| Crystal | Symmetry | Case | Theory | Result | experiment |
|---|---|---|---|---|---|
| Mn<sub>3</sub>MoB<sub>4</sub> | Pm | - | Meep, on r2SCAN | wire-grid polarizer extinction ratio at 365 nm 31.2 dB; optical transmission through the wire-grid polarizer (WGP) at 365 nm 65 % | - |
| C6H6Cl2KNO3S | P21/c | - | r2SCAN+rVV10 | vertical distance between the top and bottom atoms of a layer 15.85 angstrom; basal spacing of the crystal 15.10 angstrom; closest interlayer contact distance 2.50 angstrom | - |
| CrNiAg<sub>2</sub>F<sub>7</sub> weberite | - | - | r2SCAN+U | dE_g/dP -13.9 meV/GPa; calculated V(dE_g/dV) 1.22 eV; calculated a<sub>V</sub> (lowest direct gap) 1.22 eV; log-log slope of magnetic moment versus volume 0.05; bulk modulus 87.1 GPa | - |
| C10H8AgN3O2 | P2/c | - | r2SCAN+rVV10 | avg. Bader vol. (Ag) 20.7 Å^3; avg. Bader vol. (C) 9.9 Å^3; avg. Bader vol. (O) 15.2 Å^3; avg. Bader vol. (N) 12.0 Å^3; avg. Bader vol. (H) 6.1 Å^3 | - |
| ordered HgSe<sub>0.75</sub>S<sub>0.25</sub> | R3m | - | DFT-r2SCAN | rigidity modulus 14 GPa; elastic modulus 38 GPa | - |
| Nb<sub>3</sub>Sb<sub>3</sub>O<sub>13</sub> | Cm | - | r2SCAN shifted to the HSE06 gap | long-wavelength index of refraction 2.10; ε<sub>∞</sub> 4.40; refractive index at 589 nm 2.18; zero-frequency electronic birefringence Δn(0) 0.146; birefringence at 589 nm 0.177; Abbe number V<sub>d</sub> 19 | - |
| C<sub>8</sub>H<sub>14</sub>CaCl<sub>2</sub>N<sub>6</sub>O<sub>4</sub> | P-1 | - | r2SCAN+rVV10 | mean Bader charge on calcium atoms 1.67 e; mean Bader charge on carbon atoms 0.90 e; mean Bader charge on oxygen atoms -1.29 e; mean Bader charge on nitrogen atoms -1.33 e; mean Bader charge on hydrogen atoms 0.42 e; mean Bader charge on chlorine atoms -0.77 e | - |
| CeC<sub>2</sub>O<sub>6</sub> | I-42d | - | DFT-r2SCAN | hull distance 0.0 meV/atom; cohesive energy per atom 6.18 eV per atom; mass density 4.13 g/cm^3 | - |
| InY<sub>3</sub>Te<sub>2</sub> | Immm | (010)-oriented surface | r2SCAN+rVV10 | γ<sub>surf</sub> 0.7 J m⁻² | - |
| Sn<sub>2</sub>In<sub>8</sub>Mg | C2/m | - | DFT-r2SCAN | In 5s projected DOS at the Fermi level (states/eV per In atom) 0.090; In 5p projected DOS at the Fermi level (states/eV per In atom) 0.29; Sn 5s projected DOS at the Fermi level (states/eV per Sn atom) 0.070; Sn 5p projected DOS at the Fermi level (states/eV per Sn atom) 0.35 | - |
| stibnite (diantimony trisulfide) | - | - | PET-OMat-S+D3(BJ) (machine-learned potential) | atomic volume 23 Å3/atom | volume = 24.37 Å³/atom (diffraction) |
| Cu<sub>3</sub>Pt<sub>12</sub>Mo | P4/mmm | - | DFT-r2SCAN | spontaneous magnetization 0.015 T; spin polarization P at the Fermi energy 5 % | - |
| PdCo<sub>2</sub>Hf<sub>2</sub> | P4/mbm | - | DFT-r2SCAN | ρλ product along the least favorable axis 23.1 ×10⁻¹⁶ Ω m² | - |
| CoNaCl<sub>4</sub> | P-1 | - | r2SCAN+U | CBM effective mass 14.00 mₑ | - |
| Au<sub>4</sub>Ta | I4/mmm | - | DFT-r2SCAN | ε<sub>1</sub> at 633 nm -12; imaginary dielectric function ε<sub>2</sub>(633 nm) 14 | - |
| HfCu2In | - | (110) film, about 9 Å thick, with Au for the outermost Cu | rev-vdW-DF2 | electronic density of states near the Fermi level (within about 0.2 eV) 0.603 states/eV per atom | - |